Simulation summary

## RbAg2F4 (P21/m)
r2SCAN results
volume per atom: 16 Å^3/atom

## CsNaTiO3 (Cmcm), N_O defect, site multiplicity 8, Wyckoff letter e, coordinates 0.29 0 0
r2SCAN with HSE06 band edges results
zero-phonon line (ZPL) for electron capture at q = 0: 2.94 eV
reorganization energy for electron capture by the q = 0 defect: 1.02 eV
mean phonon energy of the q → q − 1 electron-capture transition with q = 0: 63 meV
HR factor S, lower limit (e⁻ capture, charge state 0): 16.2
classical nonradiative multiphonon (NMP) barrier for electron capture in charge state 0: 0.89 eV
Eem (radiative e⁻ capture, initial charge 0): 1.91 eV

## Zn2Si2As3P (C2), Vac_P defect
r2SCAN with HSE06 band edges results
remark: further charges may be stable
charge-state transition level (+1/-1) referenced to the VBM: 0.78 eV
charge-state transition level (+1/-1) under the CBM: 1.01 eV
charge-state transition level (-1/-2) referenced to the VBM: 1.45 eV
charge-state transition level (-1/-2) under the CBM: 0.34 eV

## boron carbide (B13C2)
r2SCAN results
average linear thermal expansion coefficient at 300 K: 2.3 ppm/K
average linear thermal expansion coefficient between 300 and 1000 K: 4.8 ppm/K
αL (full QHA, 300 K): 2.3 ppm/K
mean Gruneisen coefficient γ(300 K): 0.59
thermal pressure coefficient γV at 300 K: 1.5 MPa/K
relative volume increase due to zero-point motion: 1.16 % of volume
experiment: linear thermal expansion coefficient 4.76 10⁻⁶/K (in the basal plane, 293 to 708 K, X-ray diffraction)

## Pd9InSb2 (P4/mmm)
r2SCAN results
plasma energy ħω_p: 2.86 eV
Fermi-surface rms average of vF: 3.87 ×10⁵ m/s
electrical resistivity times electron MFP: 25.4 ×10⁻¹⁶ Ω m²
ħω_p,min: 2.18 eV
largest principal plasma frequency: 3.15 eV
ρλ along the most favorable axis: 21.2 ×10⁻¹⁶ Ω m²

## Li2NiO2 (R-3m)
PBEsol results
largest local magnetic moment (spin contribution): 1.518 Bohr magnetons

## Cs2AgBiBr6 (cesium silver bismuth bromide) (Fm-3m)
vdW-DF3-opt2 results
bulk modulus: 27 GPa
experiment: bulk modulus 27.3 GPa

## Pt2Cu5Al (Pbam)
r2SCAN results
bulk resistivity times mean free path along the axis where the product is largest: 15.0 ×10⁻¹⁶ Ω m²

## Bi2Ge3Se6 (Cm)
r2SCAN+D4, an upper bound results
stabilisation energy of the polar phase relative to the non-polar reference: 14.1 meV per atom
polarization switching barrier: 14.1 meV per atom

## tetragonal BaC2 (I4/mmm)
LAK results
E_form: -0.1 eV/atom
experiment: formation enthalpy -74.9 kJ/mol (298.15 K)

## In0.3125Ga0.6875As0.1875Sb0.8125/Al0.75Ga0.25As0.0625Sb0.9375 on GaSb(001)
HSE06 + SOC results
band offset CBM(Al0.75Ga0.25As0.0625Sb0.9375) − CBM(In0.3125Ga0.6875As0.1875Sb0.8125): 0.788 eV
band offset VBM(In0.3125Ga0.6875As0.1875Sb0.8125) − VBM(Al0.75Ga0.25As0.0625Sb0.9375): 0.331 eV
computed bandgap of In0.3125Ga0.6875As0.1875Sb0.8125: 0.292 eV
computed bandgap of Al0.75Ga0.25As0.0625Sb0.9375: 1.41 eV

## MgAgGa4 (P2/m)
r2SCAN results
unscreened free-carrier plasma energy ħω_p: 8.80 eV
lowest principal unscreened plasma frequency: 7.97 eV
lowest plasmon energy ħω_pl: 13.17 eV
localised surface plasmon Q factor (−ε1/ε2) for 633 nm light: 1.2
solar absorptance of an opaque sample: 15 %
luminous transmittance of a 10 nm thick film: 11 %

## Au5Zn2In (Cmmm)
r2SCAN results
average interband ε₂ between 800 and 2500 nm: 38

## TaHf5O12 (C2/m)
BEEF-vdW results
density of states within about 0.4 eV of the Fermi energy: 0.322 states/eV per atom

## CaMg4Ag2 (P42/mnm), neutral Mg vacancy, 28-atom cell
AM05 results
density of states within about 0.4 eV of the Fermi energy: 0.423 states/eV per atom

## TlGdMnS3 (Cmcm)
r2SCAN+rVV10 results
net spin moment: 0.0 μB per atom

## MgCdTe2 (P3m1)
r2SCAN results
fixed-lattice el-ph contribution to dE_g/dT at 300 K: -0.52 meV/K
zero-point vibrational correction to the bandgap without lattice expansion: -57 meV
vibrational correction to the static bandgap at 300 K without lattice expansion: -186 meV

## ScHfZrIn (P4/nmm)
r2SCAN results
density of electronic states at εF: 0.88 per eV per atom

## CuAg2Au9 (P4/mmm)
r2SCAN results
mean Bader basin volume V_Bader of Cu: 11.5 Å3
mean Bader basin volume V_Bader of Ag: 15.1 Å3
mean Bader basin volume V_Bader of Au: 18.0 Å3

## CaSnIrO6 (P-31c)
r2SCAN results
vib. free energy (50 K): 68 meV per atom
vib. free energy (100 K): 66 meV per atom
vib. free energy (200 K): 57 meV per atom
vib. free energy (298 K): 41 meV per atom
vib. free energy (600 K): -45 meV per atom
vib. free energy (1000 K): -213 meV per atom

## h-lithium manganese borate, at a temperature of 300 K
r2SCAN+U results
frequency below which phonons contribute 50% of κL: 75 cm-1
frequency below which phonons contribute 90% of κL: 205 cm-1

## Sr2Ni(SeO3)3 (P-1), at a temperature of 300 K
r2SCAN+U results
third- to second-order force ratio F3/F2 in percent at classical thermal displacements: 16
four-phonon percentage of the total scattering rate of heat-carrying phonons: 18
100 × κC/(κP + κC): 30

## PbSnTe2 (100) surface (P4/mmm), terminated by a half layer of SnTe, with PbTe beneath, from the bulk band edges
HSE06 results
surface electron affinity (EA): 3.9 eV

## K2LaPuO6 (Fm-3m)
r2SCAN+U results
E_form: -2.7 eV/atom

## Au2O3 (Fdd2), interstitial Li
r2SCAN with HSE06 band edges results
remark: further charges may be stable
number of unpaired electrons per defect of charge +1: 0.00
number of unpaired electrons per defect of charge 0: 1

## Sr3Rh3Zn (Cmcm)
r2SCAN results
E_form: -0.3 eV/atom

## wadeite (K2ZrSi3O9), N_O defect, 6h position, fractional coordinates 0.48, 0.39, 0.25, optimal growth conditions for forming this defect
r2SCAN with HSE06 band edges results
remark: further charges may be stable
charge-state 0 formation energy (EF at the VB maximum): 2.20 eV
charge-state -1 formation energy (EF at the VB maximum): 4.96 eV

## Li6Hg3In (P21/m)
r2SCAN results
computed bandgap energy: 0.0 eV

## Cs3Hg4 (112) surface (Immm)
r2SCAN+rVV10 results
remark: perhaps lowered by a distortion
γ_surf: 0.2 J/m^2

## TaNiB (001) surface (Cmcm), 9.1 Å thick film
SG4 results
γ_surf: 3.6 J/m^2

## Ca4RuIn (C2/c)
r2SCAN results
NN Ru–Ru separation: 2.77 angstrom
closest Ca–Ru contact distance: 2.96 angstrom
closest Ca–In contact distance: 3.27 angstrom

## LaAsO4 (I41/a), O vacancy, in the growth that favours it most
r2SCAN with HSE06 band edges results
remark: further charges may be stable
charge-state +2 formation energy (EF at the VB maximum): -4.25 eV
charge-state +1 formation energy (EF at the VB maximum): -1.30 eV
charge-state 0 formation energy (EF at the VB maximum): 0.67 eV